Calculated properties

With r2SCAN+rVV10, we obtain for a randomly substituted solid solution of (BixTb1−x)2S3 (x = 0.25) [Pnma] a volume of 22.2 Å³ per atom.
With r2SCAN meta-GGA, we obtain for MgCdZnTeSe2 [Pm] a volume of 28.0 Å³ per atom.
With r2SCAN meta-GGA, we obtain for CsRbCu2F8 [I-4] a volume of 16.4 Å³ per atom.
Calculations on SrMgPd2Zn2 [P-3m1] with r2SCAN meta-GGA yield a volume of 20.1 Å³ per atom.
With r2SCAN meta-GGA, we obtain for Cs2KBaPb2Po(CO3)2F3 [P3m1] a volume of 21.9 Å³ per atom.
With r2SCAN meta-GGA, we obtain for TmNi2P2 [I4/mmm] a volume of 13.6 Å³ per atom.
Calculations on ZrPd2Au [I4/mmm] with r2SCAN-L yield a volume of 17.0 Å³ per atom.
Calculations on copper(I) cyanide [P6mm] ((11-20) biaxial strain, ε = -1.2%) with HSE06 hybrid DFT yield a volume of 18.3 Å³ per atom.
With r2SCAN meta-GGA, we obtain for Ba2CuTe3 [Cmcm] a volume of 37.4 Å³ per atom.
With r2SCAN meta-GGA, we obtain for Y6SnSi2 [Immm] a volume of 26.5 Å³ per atom.
With r2SCAN meta-GGA, we obtain for Pd6PtZn [P4/mmm] a volume of 14.8 Å³ per atom.
Measurements on unstrained CeO2 (Fm-3m) find a volume of 13.20 Å³/atom (diffraction). Calculations on ceria (CeO2) [Fm-3m] ((110) biaxial strain, ε = -3%) with revTPSS yield a volume of 13.0 Å³ per atom.
With r2SCAN meta-GGA, we obtain for Mn2Ge [P6_3/mmc] ((0001) biaxial strain, ε = -1%) a volume of 13.5 Å³ per atom.
With r2SCAN meta-GGA, we obtain for Pt2AuAl [P4/mmm] a volume of 15.3 Å³ per atom.
In experiments on Sn (Fd-3m), the volume is 34.19 Å³/atom (diffraction). With SOGGA, we obtain for diamond cubic tin a volume of 34.5 Å³ per atom.
Experiment gives Ba2CdAs2 (Cmc21) a volume of 32.18 Å³/atom (150 K, diffraction). Calculations on Ba2CdAs2 [Cmc2_1] with HSE06+D3 yield a volume of 30.8 Å³ per atom.
With r2SCAN meta-GGA, we obtain for a randomly substituted solid solution of Ni1.5Fe1.5Ge [Pm-3m] a volume of 11.7 Å³ per atom.
With r2SCAN meta-GGA, we obtain for K2PO2N [Cmcm] a volume of 15.9 Å³ per atom.
Calculations on GaZrSbO6 [P42nm] with r2SCAN meta-GGA yield a volume of 11.5 Å³ per atom.
Calculations on Y6In3O2 [I4/mmm] with r2SCAN meta-GGA yield a volume of 24.6 Å³ per atom.
Calculations on LiCrAl6 [P4/mmm] with r2SCAN meta-GGA yield a volume of 15.2 Å³ per atom.
Calculations on Ge3As4 [P-43m] with r2SCAN meta-GGA yield a volume of 23.3 Å³ per atom.
With r2SCAN+rVV10, we obtain for NaCd30MoTe24Se8 [Cmm2] a volume of 32.9 Å³ per atom.
Calculations on Cd5HgO6 [C2/m] with DFT (PBEsol) yield a volume of 13.1 Å³ per atom.